Computed values

Calculations on fluorite-type lutetium dihydride (Fm-3m) (+0.75% isotropic strain within the (001) plane) with PET-MAD-S 1.6 (machine-learned potential) yield a lowest zone-center optical phonon frequency (negative if imaginary) of 1056 1/cm.

Calculations on TaNbC (P3m1) with SevenNet-l3i5 (machine-learned potential) yield a lowest zone-center optical phonon frequency (negative if imaginary) of 148.4 1/cm.

With PBEsol, we obtain for HfNbC (R3m) a lowest zone-center optical phonon frequency (negative if imaginary) of 159.4 1/cm.

With PET-MAD-S 1.6 (machine-learned potential), we obtain for Al4WTa (P4/mmm) a lowest zone-center optical phonon frequency (negative if imaginary) of 113.5 1/cm.

Calculations on PtSrSb (P-6m2) (+1.5% isotropic strain within the (0001) plane) with PET-OMat-S (machine-learned potential) yield a lowest zone-center optical phonon frequency (negative if imaginary) of 53.05 1/cm.

With PET-OMat-S (machine-learned potential), we obtain for BAl2PAs2 (P3m1) a lowest zone-center optical phonon frequency (negative if imaginary) of 81.43 1/cm.

Calculations on Al3BN2P2 (P-4m2) with PBEsol yield a lowest zone-center optical phonon frequency (negative if imaginary) of 156.7 1/cm.

Calculations on SnRbAs (P63mc) with LDA yield a lowest zone-center optical phonon frequency (negative if imaginary) of 37.93 1/cm.

Calculations on CdTl2Cl4 (I4/mmm) with PBEsol yield a lowest zone-center optical phonon frequency (negative if imaginary) of -34.36 1/cm, a ⟨ε∞⟩ of 4.090 and a static refractive index n(0) averaged over directions of 2.022.

Calculations on MoWGe (P3m1) with PBEsol yield a lowest zone-center optical phonon frequency (negative if imaginary) of 53.51 1/cm.

Calculations on GeTiCSn (Pmm2) with MACE-MPA-0 (machine-learned potential) (remark: doubtful: it relaxed to a cell whose proportions differ from the given one's by over 8%) yield a lowest zone-center optical phonon frequency (negative if imaginary) of 62.43 1/cm.

With PBEsol, we obtain for TaSi3C4 (P3m1) a lowest zone-center optical phonon frequency (negative if imaginary) of 83.02 1/cm.

Calculations on rutile tin dioxide (P42/mnm) (+1% [001] uniaxial strain, lateral dimensions fixed) with PET-MAD-S 1.6 (machine-learned potential) yield a lowest zone-center optical phonon frequency (negative if imaginary) of 125.1 1/cm.

Calculations on RuNbGe2 (I-4m2) with PBEsol yield a lowest zone-center optical phonon frequency (negative if imaginary) of -41.90 1/cm.

Calculations on InB2N2P (P3m1) with PET-OMat-S (machine-learned potential) yield a lowest zone-center optical phonon frequency (negative if imaginary) of -48.64 1/cm.

With PBEsol, we obtain for In2Zn (Fm-3m) a lowest zone-center optical phonon frequency (negative if imaginary) of 102.9 1/cm, an electron-phonon mass enhancement parameter λ of 0.547 and an average distance an electron travels between collisions at 300 K of 11.42 nm.

Calculations on Ag7Li (Fm-3m) with PBEsol yield a lowest zone-center optical phonon frequency (negative if imaginary) of 66.10 1/cm, an electron-phonon mass enhancement parameter λ of 0.151 and an average distance an electron travels between collisions at 300 K of 34.30 nm.

Calculations on cubic magnesium silicide (-1.5% isotropic strain within the (001) plane) with SevenNet-l3i5 (machine-learned potential) yield a lowest zone-center optical phonon frequency (negative if imaginary) of 194.1 1/cm.

Calculations on layered RhLiO2 (uniaxial [11-20] strain of +1.6%) with PBEsol yield a lowest zone-center optical phonon frequency (negative if imaginary) of 112.9 1/cm.

With PBEsol, we obtain for Al4PSb3 (R3m) a lowest zone-center optical phonon frequency (negative if imaginary) of 41.99 1/cm, an average lattice thermal conductivity at 300 K of 19.54 W/m-K, a phonon thermal conductivity perpendicular to the c-axis at 300 K of 22.04 W/m-K and a directionally averaged lattice thermal conductivity at 300 K without isotope scattering of 19.79 W/m-K.

Calculations on AlRu2W (Fm-3m) with PBEsol yield a lowest zone-center optical phonon frequency (negative if imaginary) of 146.6 1/cm.

With PBEsol, we obtain for zinc-blende InAs (F-43m) (-2% biaxial strain in the (001) plane) (remark: doubtful: the smearing may have much effect on the result) a lowest zone-center optical phonon frequency (negative if imaginary) of 212.6 1/cm.

With r²SCAN, we obtain for SnSi5 (P3m1) a lowest zone-center optical phonon frequency (negative if imaginary) of 71.86 1/cm.

Calculations on BiGeSbTe4 (I-4m2) with PET-OMAD-S (machine-learned potential) yield a lowest zone-center optical phonon frequency (negative if imaginary) of -82.37 1/cm.

With PBE, we obtain for WC-type molybdenum phosphide a lowest zone-center optical phonon frequency (negative if imaginary) of 392.3 1/cm.

Calculations on ZrGeN2 (P4/mmm) with PBEsol yield a lowest zone-center optical phonon frequency (negative if imaginary) of -160.5 1/cm.

With PET-MAD-S 1.6 (machine-learned potential), we obtain for hexagonal titanium diboride (+2.4% [1-100] uniaxial strain, lateral dimensions fixed) a lowest zone-center optical phonon frequency (negative if imaginary) of 463.2 1/cm.

With MACE-MPA-0 (machine-learned potential), we obtain for zinc oxide (ZnO) (uniaxial [0001] strain of +2.25%) a lowest zone-center optical phonon frequency (negative if imaginary) of 92.95 1/cm.

With PBEsol, we obtain for Al2AgTi (P4/mmm) a lowest zone-center optical phonon frequency (negative if imaginary) of 97.23 1/cm, a ρab (phonon-limited, 300 K) of 29.09 μΩ cm, a c-axis electron-phonon resistivity at 300 K of 31.95 μΩ cm, an electron-phonon mass enhancement parameter λ of 0.472 and an average distance an electron travels between collisions at 300 K of 4.890 nm.

With PBE, we obtain for AuCu3-type In3Sc a lowest zone-center optical phonon frequency (negative if imaginary) of 85.66 1/cm.

With PBEsol, we obtain for RbO3Br (R3m) (+0.5% isotropic strain within the (0001) plane) a lowest zone-center optical phonon frequency (negative if imaginary) of 74.13 1/cm.

Calculations on bismuth triiodide (BiI3) (P-31m) with PBE+D3(BJ) yield a lowest zone-center optical phonon frequency (negative if imaginary) of 34.02 1/cm, a ⟨ε∞⟩ of 6.823, a static refractive index n(0) averaged over directions of 2.612 and a Δn (ne − no) of -0.335. Experiment gives BiI3 (R-3) an electronic permittivity of 6.4 (along c), a refractive index of 3.13 (single crystal, at 1000 nm) and a size of the birefringence of 0.22 (single crystal, at 1200 nm, 295 K, uniaxial negative).